Simulation summary

Sr₂Mg₁₂Zn₇ (space group P6̄, No. 174) by r2SCAN meta-GGA → E above hull 23 meV atom⁻¹, atomization energy per atom 1.75 eV atom⁻¹, total density of states (TDOS) at E_F 0.41 per eV per atom, unrenormalised electronic heat capacity coefficient 20.4 mJ/(mol K²), calculated density 3.33 g/cc
Y2CmN3 (space group P-3m1) by r2SCAN meta-GGA → E above hull 11 meV atom⁻¹, atomization energy per atom 6.22 eV atom⁻¹, total density of states (TDOS) at E_F 0.04 per eV per atom, unrenormalised electronic heat capacity coefficient 0.10 ×10⁻⁴ k_B/K per atom, calculated density 8.55 g/cc, M_tot 7 μB per formula unit
Mn₄B₃ (space group Pnma, No. 62) by r2SCAN meta-GGA → E above hull 78 meV atom⁻¹, atomization energy per atom 4.82 eV atom⁻¹, total density of states (TDOS) at E_F 0.42 per eV per atom, unrenormalised electronic heat capacity coefficient 7.00 mJ/(mol K²), calculated density 6.70 g/cc
Y₂Ir₅InSi₂ (space group P4/mbm, No. 127) by r2SCAN meta-GGA → E above hull 52 meV atom⁻¹, atomization energy per atom 6.45 eV atom⁻¹, total density of states (TDOS) at E_F 0.29 per eV per atom, unrenormalised electronic heat capacity coefficient 6.9 mJ/(mol K²), calculated density 12.98 g/cc, heat of formation with spin-orbit effects included -0.869 eV atom⁻¹
BaCo4As12 (space group Im-3) by r2SCAN meta-GGA → E above hull 58 meV atom⁻¹, atomization energy per atom 3.61 eV atom⁻¹, total density of states (TDOS) at E_F 0.30 per eV per atom, unrenormalised electronic heat capacity coefficient 12.1 mJ/(mol K²), calculated density 7.19 g/cc
YHfPd₂ (space group P4/mmm, No. 123) by r2SCAN meta-GGA → E above hull 51 meV atom⁻¹, atomization energy per atom 5.42 eV atom⁻¹, total density of states (TDOS) at E_F 0.82 per eV per atom, unrenormalised electronic heat capacity coefficient 7.72 mJ/(mol K²), calculated density 9.99 g/cc, heat of formation with spin-orbit effects included -0.752 eV atom⁻¹
ordered ScGa₀.₅Al₀.₅ (space group Pmma, No. 51) by r2SCAN meta-GGA → E above hull 54 meV atom⁻¹, atomization energy per atom 4.17 eV atom⁻¹, total density of states (TDOS) at E_F 0.39 per eV per atom, unrenormalised electronic heat capacity coefficient 1.86 mJ/(mol K²), calculated density 4.10 g/cc
CaLaPt₂P₂ (space group P3̄m1, No. 164) by r2SCAN meta-GGA → E above hull 7 meV atom⁻¹, atomization energy per atom 5.44 eV atom⁻¹, total density of states (TDOS) at E_F 0.19 per eV per atom, unrenormalised electronic heat capacity coefficient 2.64 mJ/(mol K²), calculated density 8.51 g/cc, heat of formation with spin-orbit effects included -1.402 eV atom⁻¹
VRu₄Ga₃ (space group I4/mmm, No. 139) by r2SCAN meta-GGA → E above hull 1 meV atom⁻¹, atomization energy per atom 5.25 eV atom⁻¹, total density of states (TDOS) at E_F 0.66 per eV per atom, unrenormalised electronic heat capacity coefficient 12.48 mJ/(mol K²), calculated density 10.3 g/cc
Ni₂RhPt (space group I4/mmm, No. 139) by r2SCAN meta-GGA → E above hull 23 meV atom⁻¹, atomization energy per atom 5.16 eV atom⁻¹, total density of states (TDOS) at E_F 1.17 per eV per atom, unrenormalised electronic heat capacity coefficient 11.08 mJ/(mol K²), calculated density 13.5 g/cc, heat of formation with spin-orbit effects included -0.054 eV atom⁻¹
MgPd2Sb (space group P4/mmm) by r2SCAN meta-GGA → E above hull 59 meV atom⁻¹, atomization energy per atom 3.68 eV atom⁻¹, total density of states (TDOS) at E_F 0.33 per eV per atom, unrenormalised electronic heat capacity coefficient 3.12 mJ/(mol K²), calculated density 8.68 g/cc, heat of formation with spin-orbit effects included -0.556 eV atom⁻¹
Sc₄ZnGaAl₂ (space group R3̄m, No. 166) by r2SCAN meta-GGA → E above hull 26 meV atom⁻¹, atomization energy per atom 3.95 eV atom⁻¹, total density of states (TDOS) at E_F 0.42 per eV per atom, unrenormalised electronic heat capacity coefficient 8.00 mJ/(mol K²), calculated density 4.05 g/cc
BaZnAl (space group P6̄m2, No. 187) by r2SCAN meta-GGA → E above hull 74 meV atom⁻¹, atomization energy per atom 2.57 eV atom⁻¹, total density of states (TDOS) at E_F 0.70 per eV per atom, unrenormalised electronic heat capacity coefficient 4.98 mJ/(mol K²), calculated density 4.24 g/cc
Tb₄RhCd (space group F4̄3m, No. 216) by r2SCAN meta-GGA → E above hull 0.0 meV atom⁻¹, total density of states (TDOS) at E_F 0.70 per eV per atom, unrenormalised electronic heat capacity coefficient 9.90 mJ/(mol K²), calculated density 9.03 g/cc
TiTaZn4 (space group F-43m) by r2SCAN meta-GGA → E above hull 58 meV atom⁻¹, atomization energy per atom 3.26 eV atom⁻¹, total density of states (TDOS) at E_F 0.50 per eV per atom, unrenormalised electronic heat capacity coefficient 7.14 mJ/(mol K²), calculated density 9.28 g/cc, heat of formation with spin-orbit effects included -0.167 eV atom⁻¹
V₂WRu₃ (space group P4/mmm, No. 123) by r2SCAN meta-GGA → E above hull 83 meV atom⁻¹, atomization energy per atom 6.20 eV atom⁻¹, total density of states (TDOS) at E_F 0.83 per eV per atom, unrenormalised electronic heat capacity coefficient 11.82 mJ/(mol K²), calculated density 11.79 g/cc, heat of formation with spin-orbit effects included -0.162 eV atom⁻¹
Zr₅Rh₆Zn (space group Immm, No. 71) by r2SCAN meta-GGA → E above hull 76 meV atom⁻¹, atomization energy per atom 6.00 eV atom⁻¹, total density of states (TDOS) at E_F 0.71 per eV per atom, unrenormalised electronic heat capacity coefficient 20.0 mJ/(mol K²), calculated density 9.28 g/cc
Y₄GeAs₂ (space group I4̄2d, No. 122) by r2SCAN meta-GGA → E above hull 85 meV atom⁻¹, atomization energy per atom 5.03 eV atom⁻¹, total density of states (TDOS) at E_F 0.55 per eV per atom, unrenormalised electronic heat capacity coefficient 9.03 mJ/(mol K²), calculated density 5.70 g/cc
BaYMn₄P₄ (space group P4/mmm, No. 123) by r2SCAN meta-GGA → E above hull 97 meV atom⁻¹, atomization energy per atom 4.23 eV atom⁻¹, total density of states (TDOS) at E_F 0.29 per eV per atom, unrenormalised electronic heat capacity coefficient 6.8 mJ/(mol K²), calculated density 5.14 g/cc
VNi₅Pt₆ (space group Cmmm, No. 65) by r2SCAN meta-GGA → E above hull 0.0 meV atom⁻¹, atomization energy per atom 5.43 eV atom⁻¹, total density of states (TDOS) at E_F 0.84 per eV per atom, unrenormalised electronic heat capacity coefficient 23.6 mJ/(mol K²), calculated density 15.85 g/cc, heat of formation with spin-orbit effects included -0.256 eV atom⁻¹
Y₂Bi₂O (space group C2/m, No. 12) by r2SCAN+rVV10 → E above hull 94 meV atom⁻¹, atomization energy per atom 5.18 eV atom⁻¹, total density of states (TDOS) at E_F 0.22 per eV per atom, unrenormalised electronic heat capacity coefficient 2.55 mJ/(mol K²), calculated density 7.97 g/cc, heat of formation with spin-orbit effects included -1.849 eV atom⁻¹
LaSi₃ (space group P6₃/mmc, No. 194) by r2SCAN meta-GGA → E above hull 143 meV atom⁻¹, atomization energy per atom 4.87 eV atom⁻¹, total density of states (TDOS) at E_F 0.34 per eV per atom, unrenormalised electronic heat capacity coefficient 3.16 mJ/(mol K²), calculated density 4.67 g/cc
Ti₂Pd₃Ag (space group P4/mmm, No. 123) by r2SCAN meta-GGA → E above hull 78 meV atom⁻¹, atomization energy per atom 4.53 eV atom⁻¹, total density of states (TDOS) at E_F 0.87 per eV per atom, unrenormalised electronic heat capacity coefficient 12.36 mJ/(mol K²), calculated density 9.13 g/cc
Sr₂Pd₂Zn (space group Immm, No. 71) by r2SCAN meta-GGA → E above hull 0.0 meV atom⁻¹, atomization energy per atom 3.26 eV atom⁻¹, total density of states (TDOS) at E_F 0.46 per eV per atom, unrenormalised electronic heat capacity coefficient 5.45 mJ/(mol K²), calculated density 6.27 g/cc
HfFe₄B₄ (space group P4₂/nmc, No. 137) by r2SCAN meta-GGA → E above hull 230 meV atom⁻¹, atomization energy per atom 5.82 eV atom⁻¹, total density of states (TDOS) at E_F 0.29 per eV per atom, unrenormalised electronic heat capacity coefficient 6.21 mJ/(mol K²), calculated density 8.90 g/cc, heat of formation with spin-orbit effects included -0.288 eV atom⁻¹
ScMgBi₂ (space group R3m, No. 160) by r2SCAN+rVV10 → E above hull 118 meV atom⁻¹, atomization energy per atom 3.22 eV atom⁻¹, total density of states (TDOS) at E_F 0.49 per eV per atom, unrenormalised electronic heat capacity coefficient 4.56 mJ/(mol K²), calculated density 7.27 g/cc, heat of formation with spin-orbit effects included -0.434 eV atom⁻¹
AmCd₃P₃ (space group P6₃/mmc, No. 194) by r2SCAN meta-GGA → E above hull 2 meV atom⁻¹, atomization energy per atom 2.77 eV atom⁻¹, total density of states (TDOS) at E_F 0.36 per eV per atom, unrenormalised electronic heat capacity coefficient 5.95 mJ/(mol K²), calculated density 6.81 g/cc, heat of formation with spin-orbit effects included -0.553 eV atom⁻¹
Ca₂YInO (space group P4/mmm, No. 123) by r2SCAN meta-GGA → E above hull 0.0 meV atom⁻¹, atomization energy per atom 4.32 eV atom⁻¹, total density of states (TDOS) at E_F 0.07 per eV per atom, unrenormalised electronic heat capacity coefficient 0.85 mJ/(mol K²), calculated density 4.47 g/cc
Sc₂PdSe (space group Cmcm, No. 63) by r2SCAN meta-GGA → E above hull 46 meV atom⁻¹, atomization energy per atom 5.00 eV atom⁻¹, total density of states (TDOS) at E_F 0.68 per eV per atom, unrenormalised electronic heat capacity coefficient 6.36 mJ/(mol K²), calculated density 5.81 g/cc
Pt2Bi3 (space group R-3c) by r2SCAN+rVV10 → E above hull 78 meV atom⁻¹, atomization energy per atom 4.17 eV atom⁻¹, total density of states (TDOS) at E_F 0.42 per eV per atom, unrenormalised electronic heat capacity coefficient 4.95 mJ/(mol K²), calculated density 13.21 g/cc, heat of formation with spin-orbit effects included -0.101 eV atom⁻¹
V₂Pd₆Au (space group C2/m, No. 12) by r2SCAN meta-GGA → E above hull 10 meV atom⁻¹, atomization energy per atom 4.40 eV atom⁻¹, total density of states (TDOS) at E_F 0.68 per eV per atom, unrenormalised electronic heat capacity coefficient 14.31 mJ/(mol K²), calculated density 11.59 g/cc, heat of formation with spin-orbit effects included -0.251 eV atom⁻¹
YAuGe (space group Imm2, No. 44) by r2SCAN meta-GGA → E above hull 45 meV atom⁻¹, atomization energy per atom 4.68 eV atom⁻¹, total density of states (TDOS) at E_F 0.47 per eV per atom, unrenormalised electronic heat capacity coefficient 3.33 mJ/(mol K²), calculated density 9.55 g/cc, heat of formation with spin-orbit effects included -0.901 eV atom⁻¹; vs lab value: YAuGe (P63mc): Sommerfeld coefficient 0.66 mJ/(mol K²) (down to 0.5 K, from the heat capacity, on a single crystal)